First-principles data

1. LiAlSi [#216]: PBEsol+D3(BJ) volume 16.6 Å3/atom; vs expt.: volume 17.38 Å³/atom (diffraction)
2. ceria (ceric oxide), ε_biax = +1.5% in the (001) plane, all other strains zero: PBEsol (remark: doubtful) hole effective mass mh* harmonically averaged over directions 1.405 m_0
3. NaPbOCl [P4/nmm]: r2SCAN+rVV10, averaged at 300 K average effective mass of holes 6.98 m_0
4. LiMnF4 [#12]: r²SCAN mass density 3.55 g/cm³, energy above the lowest-energy combination of other phases 7 meV atom⁻¹, atomization energy per atom 4.36 eV per atom
5. La6Mg2Al [#189]: a learned potential, which relaxed it where DFT didn't volume after relaxation with a machine-learning potential only 31.88 Å3/atom, formation energy (MLIP relaxation, no DFT) -0.104 eV per atom, MLIP E_hull (MLIP-relaxed structure) 53 meV atom⁻¹
6. Li6HfTi2N6 [#147]: r²SCAN mass density 4.78 g/cm³, energy above the lowest-energy combination of other phases 23 meV atom⁻¹, atomization energy per atom 4.86 eV per atom
7. VMoN [#109]: optB88-vdW volume 11.3 Å3/atom
8. Lu2Ge2O7 (lutetium digermanate) [#12]: r²SCAN volume 13.6 Å3/atom; vs expt.: Lu2Ge2O7 (P41212): volume 12.57 Å³/atom (diffraction)
9. LiCrS2 [R3m]: r²SCAN computed smallest direct gap 1.88 eV
10. SiB2O5 [#155]: r2SCAN+rVV10 net magnetic moment μ 0.00 Bohr magnetons per atom
11. Pb3IF5 [#187]: r²SCAN mass density 7.40 g/cm³, energy above the lowest-energy combination of other phases 94 meV atom⁻¹, atomization energy per atom 3.74 eV per atom
12. GaBAs2 [#115]: PBEsol volume 18.0 Å3/atom